{"formula": "rhombohedral GaCdSbS", "sg": "R3m, rhombohedral", "xc": "r2SCAN+rVV10", "atomic volume [Å3/atom]": 26.8}
{"formula": "orthorhombic BaSi", "sg": "Cmcm, orthorhombic", "xc": "r²SCAN", "density of states N(E) averaged over approximately EF ± 0.2 eV [states/eV per atom]": 0.228, "isotropically averaged Drude plasma energy [eV]": 1.653, "(ρλ)_avg over directions [10⁻¹⁶ Ω m²]": 78.52}
{"formula": "tetragonal CdKPS4", "sg": "I-4, tetragonal", "xc": "HSE06", "computed energy band gap [eV]": 3.18}
{"formula": "rock-salt PbTe", "sg": "Fm-3m, cubic", "case": "+0.75% (001) biaxial strain", "xc": "PBEsol", "atomic volume [Å3/atom]": 33.9, "experiment": "unstrained PbTe (Fm-3m): volume 33.90 Å³/atom (diffraction)"}
{"formula": "rhombohedral Be7Os2LiSi2", "sg": "R3m, rhombohedral", "xc": "r²SCAN", "r2SCAN square-wire resistivity ρ (w = 8 nm, T = 300 K) [μΩ cm]": 43.5}
{"formula": "FeCuNi2", "sg": "P2/m", "xc": "PBE", "density of states N(E) averaged over approximately EF ± 0.4 eV [states/eV per atom]": 1.022, "degree of spin polarisation around EF [%]": -60.47, "largest on-site spin moment [Bohr magnetons]": 2.753}
{"formula": "monoclinic Ni2GeSi", "sg": "P2_1, monoclinic", "xc": "PBE", "formation enthalpy [eV/atom]": -0.27}
{"formula": "tetragonal SnSiC2", "sg": "P-4m2, tetragonal", "xc": "PBEsol", "VRH shear modulus G [GPa]": 122.2, "Hill Young's modulus EH [GPa]": 297.3, "largest normal-mode wavenumber at the simulation cell's Brillouin-zone center [cm^-1]": 711.4, "enthalpy of mixing ΔH_mix from the F-43m end members SiC and SnC [meV atom⁻¹]": 98.81, "VRH Poisson's ratio": 0.216, "longitudinal sound speed in the polycrystalline material [km s⁻¹]": 7.832}